Simulation summary

We ran G0W0 with the Bethe-Salpeter equation (from r2SCAN) on boron phosphate (BPO4) in C222_1 and found that its theoretical optical gap by G0W0 and the Bethe-Salpeter equation is 9.71 eV, its energy of the lowest direct exciton by G0W0 and the Bethe-Salpeter equation is 9.71 eV and its theoretical binding energy of the exciton that the optical gap counts is 1.04 eV.

We ran PET-OMat-S (machine-learned potential) on Ag2 Al1 Cu1(100) in I-4m2 (7.7 Å film) and found that its surface energy is 1.08 J/m2.

When Cl3 Li2 Na1 in P4_2/mnm is calculated with r2SCAN, the density is 1.66 g/cm³, the energy above competing phases is 49 meV/atom and the cohesive energy is 3.39 eV/atom.

When CrB-type calcium monosilicide in Cmcm is calculated with PBE, the volume is 23.7 Å³/atom. Experimentally, it has a volume of 24.22 Å³/atom (diffraction).

When A15 V3Pt is calculated with PBEsol, the volume is 13.4 Å³/atom. Measurements on it find a volume of 13.89 Å³/atom (diffraction).

When B2AsSb in P-4m2 (+3.6% biaxial strain in the (001) plane) is calculated with HSE06@PBE, the theoretical smallest direct gap is 0.855 eV.

When Al2 Mo1 N2 Zr3 in P3m1 is calculated with MACE-MPA-0 (machine-learned potential), the bulk modulus is 137 GPa.

When A15 trimolybdenum silicide in Pm-3n (on the lattice of Mo3Ge) is calculated with PBE, the density of states within about 0.2 eV of the Fermi level is 0.507 states/eV per atom.

We ran r2SCAN on B2 Nb1 Ta1 in P-6m2 (on the lattice of TaNbC2) and found that its resistivity times mean free path, ρλ (along c) is 23.93 10⁻¹⁶ Ω m².

When H2 In1 Rb1 in I4_1/amd is calculated with r2SCAN, the formation energy is -0.21 eV/atom.

When CoSiF8 in C2/m is calculated with r2SCAN+U, the largest atomic moment is 2.28 μB, the magnetisation is 0.00 T and the lead of parallel spins over the best other order is -1 meV per magnetic atom.

We ran r2SCAN+rVV10 on I6 Mg1 Ti2 in R-3m (remark: the magnetic order is undecided) and found that its net magnetic moment is 0.00 μB/atom.

We ran PBEsol on C1 N3 Zr4 in Pm-3m and found that its volume is 12.0 Å³/atom.

When manganese titanate-I (transition: Néel) is calculated with PBE force theorem, Monte Carlo, the Néel temperature by the force theorem is 118 K. Experimentally, it has a Néel temperature of 63 K (approximate).

We ran PBEsol on Ga1 In1 Lu1 Mg1 in Pmmm and found that its theoretical band gap is 0.00 eV.

When Hg5 Se4 Te1 in I-4m2 is calculated with MACE-MPA-0 (machine-learned potential) (remark: without LO-TO splitting), the highest zone-center phonon frequency is 153 cm-1.

We ran LDA on hafnium disulfide (HfS2) in P6_3/mmc and found that its formation energy is -1.49 eV/atom.

When Fe4 Hf1 N5 in I-4 is calculated with r2SCAN, the largest atomic moment is 3.18 μB, the magnetisation is 0.00 T, the size of the spin polarisation at Fermi level is 0.0 % and the lead of parallel spins over the best other order is -494.3 meV per magnetic atom.

When B5 Be2 Gd1 O11 in Pna2_1 is calculated with r2SCAN, the density is 3.59 g/cm³, the energy above competing phases is -18 meV/atom and the cohesive energy is 6.76 eV/atom.

We ran PBEsol on Cs1 Hf1 O5 Ta1 in C2/m and found that its density is 7.23 g/cm³.

When B2 C2 Ca1 in I4/mcm is calculated with r2SCAN+rVV10, the volume is 10.5 Å³/atom.

We ran r2SCAN on As2 Li1 Sn2 in R-3m and found that its phonon-limited resistivity at 300 K along the best direction is 78.51 μΩ cm, its ratio of the highest to the lowest resistivity by direction is 1.20, its phonon-limited resistivity at 77 K by Ziman's formula in r2SCAN is 18.10 μΩ cm, its rise of the phonon-limited resistivity with temperature at 300 K in r2SCAN is 0.343 % per K, its Drude lifetime of the electrons at 300 K in r2SCAN is 5.3 fs and its plasma energy in r2SCAN is 3.32 eV.

When NaAuSn in Pnma is calculated with a learned potential, Reuss's bound at 300 K, on a structure that the potential relaxed and DFT didn't, the Reuss bulk modulus at 300 K by a learned potential is 47.7 GPa.

When a neutral Br vacancy defect (site 1 of 3) in Br4 Na2 Zn1 in Pnma (28-atom cell) is calculated with PBEsol, the net spin moment of the cell is 1.001 μB and the largest spin moment on one atom is 0.264 μB.

When Cr3 P2 Si1 Ta3 in P-62m is calculated with r2SCAN, the volume is 13.3 Å³/atom.

We ran a calculation of masses (PBEsol's bands fitted to HSE06's, without spin-orbit coupling) on Hf1 S6 Zr1 in Pm (carriers: electrons) and found that its least vertical distance from the electrons' band to the next, near its edge, in HSE06, up to 5 eV is 0.68 eV.

When B1 calcium sulfide is calculated with HSE06, the theoretical smallest direct gap is 4.294 eV. Measurements on it find a smallest direct gap of 5.34 eV (NaCl type, single crystal, 2 K, direct gap at X point).

When Ca2 F5 O1 Y1 in P3m1 is calculated with HSE06, the theoretical band gap is 7.32 eV.

When Si1 Sn1 in R-3m is calculated with PBEsol, the volume is 26.6 Å³/atom.

We ran PBE on Ga3 Ti5 in I4/mcm and found that its largest atomic moment is 0.44 μB, its magnetisation is 0.21 T, its size of the spin polarisation at Fermi level is 31 % and its lead of parallel spins over the best other order is 3 meV per magnetic atom.

When Ir1 Ru1 in P4/mmm is calculated with MACE-MPA-0 (machine-learned potential), the elastic constant C44 is 293.7 GPa, the Poisson's ratio (Hill average) is 0.238, the longitudinal speed of sound in a polycrystal is 6.496 km/s, the transverse speed of sound in a polycrystal is 3.811 km/s and the elastic Debye temperature is 519.4 K.

When YFeGa4 in Pmma (no spin) is calculated with r2SCAN, the density is 7.02 g/cm³, the cohesive energy is 3.72 eV/atom and the states at Fermi level is 0.42 per eV per atom.